Simulation summary

In experiments on unstrained HfS0.5Se1.5 (alloy, P-3m1), the band gap is 1.35 eV (300 K, optical absorption edge). We ran LDA on trigonal ordered HfS0.5Se1.5 in P3m1 (biaxial ε_∥ = +1%, (0001) plane) and found that its calculated smallest direct gap is 1.130 eV.
We ran r2SCAN on trigonal Li4BaZn in P-3m1 and found that its density is 2.44 g/cm³, its cohesive energy is 1.66 eV/atom and its states at Fermi level is 0.593 per eV per atom.
When ZnS (P63mc) is measured, the band gap is 3.91 eV (2H, 2 K, gap at Gamma). We ran HSE06@PBE on wurtzite ZnS in P63mc and found that its calculated band gap is 3.5 eV.
We ran PBEsol on Sb4SeS3I4 in Pm and found that its hole mass (harmonic mean over directions) is 0.814 m_e.
When orthorhombic SrPd2Ag3 in Cmmm is calculated with r2SCAN, the density is 8.52 g/cm³, the energy above competing phases is -5 meV/atom and the states at Fermi level is 0.27 per eV per atom.
Experiment gives MnPS3 (C2/m) a = 6.077, b = 10.524, c = 6.796 Å (on the paper's own axes). When monoclinic MnPS3 in C2/m (under uniaxial strain of +0.75% in the [010] direction) is calculated with rev-vdW-DF2, the lattice constant a is 5.979 Å, the lattice constant b is 10.47 Å, the lattice constant c is 6.683 Å, the density is 3.022 g/cm³, the mean distance to the nearest neighbour is 2.150 Å and the shortest distance from P to its first shell of neighbours is 2.044 Å.
When orthorhombic K2MnO2 in Immm is calculated with HSE06, the largest atomic moment is 2.70 μB, the magnetisation is 0.00 T and the lead of parallel spins over the best other order is -36 meV per magnetic atom.
We ran r2SCAN on tetragonal LaAcTa2O8 in I-4 and found that its formation energy is -3.5 eV/atom.
When cubic Ti3SnC in Pm-3m is calculated with r2SCAN, the formation energy is -0.6 eV/atom.
When tetragonal LaMn2C2 in I4/mmm is calculated with r2SCAN, the density is 6.98 g/cm³, the cohesive energy is 5.31 eV/atom and the states at Fermi level is 0.472 per eV per atom.
When rocksalt CaSe (biaxial ε_∥ = +2.4%, (001) plane) is calculated with LDA, the volume is 26 Å³/atom.
We ran HSE06 on orthorhombic K2SiP2 in Ibam and found that its calculated least direct gap is 2.54 eV.
When an atomically thin sheet of BiInSeTe2 (2L, θ = 180°, Te atop Se) is calculated with PBE+D3(BJ), the binding energy of the two layers is 0.390 J/m².
We ran PBEsol+U+V (U and V by linear response) on Ag2Mn3O8 in C2 (element: Mn) and found that its largest moment of an atom by PBEsol+U+V is 2.86 μB.
We ran r2SCAN on SrAcH5 in I41md and found that its density is 5.37 g/cm³, its energy above competing phases is 8 meV/atom and its cohesive energy is 3.09 eV/atom.
When RbAuSe2 in P2/m is calculated with r2SCAN+rVV10, the bulk modulus is 25 GPa.